Calculated properties

| crystal | space group | theory | remark | formation energy [eV per atom] | experiment |
|---|---|---|---|---|---|
| BaFe4O7 | #59 | r²SCAN+U | - | -1.9 | - |
| wurtzite cadmium selenide | #186 | PET-OMat-S (machine-learned potential) | - | -0.6 | formation enthalpy = -144.8 kJ/mol (hexagonal, 298 K) |
| Mn3InC | #166 | GGA-PBE | - | 0.0 | - |
| zircon-type lutetium phosphate | #141 | WC | doubtful: it includes the strain energy of another functional's geometry | -3.0 | formation enthalpy = -1956 kJ/mol (powder, 298.15 K, oxide-melt solution calorimetry) |
| Bi2HfO4Br2 | #139 | r²SCANh | - | -2.0 | - |
| Mg2PdH2 | #139 | r2SCAN meta-GGA | - | -0.3 | - |
| KCuZnS2 | #119 | r2SCAN meta-GGA | - | -0.9 | - |
| KWO2N | #26 | r²SCAN+rVV10 | - | -1.8 | - |
| Eu2H2(BH4)Br | Pmm2 | r2SCAN meta-GGA | - | -0.8 | - |
| Cs2RbHgF5 | #46 | r2SCAN meta-GGA | - | -2.5 | - |
| Li3HgN | Pm-3m | r²SCAN+rVV10 | - | -0.4 | - |
| TaBeB | #62 | r2SCAN meta-GGA | - | -0.5 | - |